| crystal | space group | system | theory | computed band gap [eV] | experimental value |
|---|---|---|---|---|---|
| CaHfO3 | R-3, #148 | (11-20) face, 11.0 Å thick film | hybrid DFT (HSE06) | 5.3 | - |
| TlNbO2F2 | Cc | - | DD-RSH-CAM with spin-orbit coupling | 5.6 | - |
| GdIBr | P63mc, #186 | - | hybrid DFT (HSE06) | 0.9 | - |
| NiInTe2 | I-42d, #122 | - | hybrid DFT (HSE06) | 0.2 | - |
| Ba2USe2S2 | I4/mmm, #139 | - | r2SCAN+rVV10 | 0.0 | - |
| SrP3 | C2/m | - | r2SCAN+rVV10 | 0.0 | - |
| Cs3CuCd2F9 | C2/m, #12 | - | hybrid DFT (HSE06) | 4.1 | - |
| Cu2AlBS4 | I-4, #82 | - | DD-r2SCANH | 3.2 | - |
| Rb2CaThSe4 | P2/m, #10 | - | hybrid DFT (HSE06) | 2.8 | - |
| FeB-type ZrGe | - | - | hybrid DFT (HSE06) | 0.0 | band gap 0 eV (metallic, no gap) |
| Tl2AgF6 | P42/mnm | - | DFT (r2SCAN) | 0.0 | - |
| Y2NiInSn5 | Amm2, #38 | - | DFT (r2SCAN) | 0.0 | - |
| MgGeO3 | C2/m, #12 | - | hybrid DFT (HSE06) | 5.5 | MgGeO3 (Pbca): optical gap 5.68 eV (polycrystal, 295 K, diffuse reflectance) |
| fluorite EuF2 | - | - | revPBE+D3 | 0.0 | - |
| C6H10N4O4 | P-1, #2 | - | hybrid DFT (HSE06) | 3.1 | - |
| Zr3SSe5 | P3m1, #156 | external pressure of 4 GPa | LDA+SOC | 0.0 | - |
| ScMg5 | Cmmm, #65 | - | DFT (r2SCAN) | 0.0 | - |
| LiInSSe | I212121, #24 | +3% uniaxial deformation along [100] | hybrid DFT (HSE06) | 2.9 | - |
| Pd3Pt3Ga2 | Pmmm, #47 | - | DFT (r2SCAN) | 0.0 | - |
| Zr2Zn2GaAl | P-6m2, #187 | - | DFT (LDA) | 0.0 | - |
| MoIr3Co2 | P-6m2, #187 | - | PBEsol+DMFT | 0.0 | - |
| Ca2TiTaO6 | C2/m, #12 | - | hybrid DFT (HSE06) | 1.6 | - |
| K2CaMgP2 | Ibam, #72 | - | hybrid DFT (HSE06) | 2.3 | - |
| Na2Sn2Se3 | P21/c, #14 | - | hybrid DFT (HSE06) | 1.5 | - |